DFT results

Q: What does DFT-r2SCAN give for AgAl3 (#139)?
A: The mean atomic volume is 16.5 Å^3/atom.

Q: What does PBE+D3(BJ) give for a free-standing 2D crystal of CdGeI4 (#6) (thickness of 2 layers)?
A: The energy of cleavage is 0.22 J/m2.

Q: What does PBEsol+DMFT at 600 K with a fixed double counting, paramagnetic give for Fe2GaPt (#216) (double counting: fixed, kelvin: 600)?
A: The Eg (DMFT, paramagnetic) is 0.0 eV, the largest long-lived local moment along one axis in paramagnetic DMFT is 2.6 μ_B and the maximum DMFT instantaneous local moment √⟨m_z²⟩ is 2.81 μ_B.

Q: What does r2SCAN+rVV10 give for CaAuBi (P63mc)?
A: The mean atomic volume is 25.7 Å^3/atom.
Experimentally, CaAuBi (F-43m) has a volume of 26.80 Å³/atom (diffraction).

Task: estimate the r2SCAN+rVV10 result for anticotunnite cesium selenide.
Answer: crystal density 4.47 g/cc, energy above the convex hull of competing phases -177 meV atom⁻¹ and cohesive energy 2.74 eV per atom
Experiment gives Cs2Se (phase not stated) a density of 4.39 g/cm³ (pycnometric) and a cohesive energy of 2.85 eV per atom (heats of formation).

Q: What does bond-order (force field) give for hexagonal cadmium telluride?
A: The C44 is 14.07 GPa, the Hill-averaged Poisson ratio is 0.313, the polycrystalline longitudinal sound velocity is 3.152 km/s, the transverse elastic wave velocity in the polycrystal is 1.643 km/s and the Debye temperature from elastic constants is 168.8 K.
Experiment gives CdTe (F-43m) a Poisson's ratio of 0.4 and a Debye temperature of 162 K. Experiment gives CdTe (zincblende, F-43m) a longitudinal speed of sound of 3.4 km/s (300 K) and a transverse speed of sound of 1.7 km/s (300 K).

Q: What does phonons at Γ and the response to a field (r2SCAN) give for CaHgO2 (#166) (temperature: 300, bands: hse06, carriers: holes, doping: 19)?
A: The static permittivity entered in the AMSET transport calculation is 7.3 and the effective polar-optical-phonon (POP) energy is 53 meV.

Task: estimate the DFT-PBEsol result for a (11-20)-oriented Al2GaNP2 surface (#156) (5.5 Å thick layer).
Answer: computed min. direct gap 0.721 eV

Q: What does DFT-HSE06 give for Hf4O13Ta2 (#1)?
A: The computed smallest direct gap is 5.12 eV and the crystal density is 10.68 g/cc.

Task: estimate the r2SCAN+U fit to orders result for ilmenite CoMnO3.
Answer: magnon bandwidth from energy mapping 57 meV and Curie–Weiss temperature ΘCW from exchange parameters fitted to magnetic orderings -159 K

Q: What does DFT-r2SCAN give for AsCu3S4 (#121)?
A: The computed VBM–CBM gap is 0.00 eV.
As measured, it has a band gap of 1.2 eV.

Task: estimate the DFT-r2SCAN result for Ge7Si (#215).
Answer: computed VBM–CBM gap 0.49 eV